Within PET-OMat-S (machine-learned potential), CuZnSTe (space group R3m) is found to have a shear modulus (Hill average) of 11.95 GPa, a Young's modulus (Hill average) of 33.45 GPa, an elastic constant C11 of 72.67 GPa, an elastic constant C12 of 56.35 GPa, an elastic constant C13 of 37.23 GPa and an elastic constant C33 of 94.47 GPa.
Within r2SCAN, the lithium chromium selenide LiCrSe2 (space group P-3m1) is found to have a hole mass in the heaviest direction of 4.10 mₑ, a holes' distance to the next band at their edge of 0.07 eV, an electrons' least distance to the next band, among the states near their edge of 0.13 eV and a holes' least distance to the next band, among the states near their edge of 0.00 eV.
orthorhombic LaFeO3 (space group Pnma) was studied in r2SCAN, where its calculated least direct gap equals 1.72 eV.
B2 HfRu (space group Pm-3m) was studied in PBEsol, where its formation energy equals -0.76 eV/atom. Experiment gives it a formation enthalpy of -184 kJ/mol (by calorimetry).
the cesium titanium oxide Cs2Ti2O5 (space group Fdd2) was studied in r2SCAN+U, where its volume equals 21.9 Å³/atom.
Within r2SCAN with independent particles and r2SCAN's gap, the silver zinc gallium sulfide AgZnGaS3 (space group Cm) is found to have an electronic permittivity by independent particles of 6.30 and a spread of the onset of absorption between polarisations of 0.63 eV.
Within PBE, Zr2CN (space group P-3m1) is found to have a density of states within about 0.2 eV of the Fermi level of 0.331 states/eV per atom and a mean Fermi velocity of 4.939 10⁵ m/s.
the yttrium iron germanide YFe2Ge2 (space group I4/mmm) was studied in r2SCAN, where its density equals 6.87 g/cm³, its energy above competing phases equals -29 meV/atom, its cohesive energy equals 4.72 eV/atom and its states at Fermi level equals 0.32 per eV per atom.
Within LDA, AgCd (space group Pm-3m) (+2.4% uniaxial strain along [111]) is found to have a volume of 17.3 Å³/atom. In experiments on unstrained AgCd (Pm-3m), the volume is 18.46 Å³/atom (diffraction).
Within HSE06+D3, the rubidium silver telluride RbAgTe (space group Pnma) is found to have a calculated band gap of 1.55 eV.
Within r2SCAN+rVV10, Hg2InSe3I (space group P21) is found to have a density-of-states mass of the electrons of 0.13 mₑ, an electron mass in the lightest direction of 0.13 mₑ, an electron mass in the heaviest direction of 0.16 mₑ, an electrons' distance to the next band at their edge of 1.77 eV, a density-of-states mass of the holes of 1.19 mₑ and a hole mass in the lightest direction of 0.62 mₑ.
Within r2SCAN, the lithium silver silicide Li5AgSi2 (space group P-4m2) is found to have a formation energy of -0.23 eV/atom.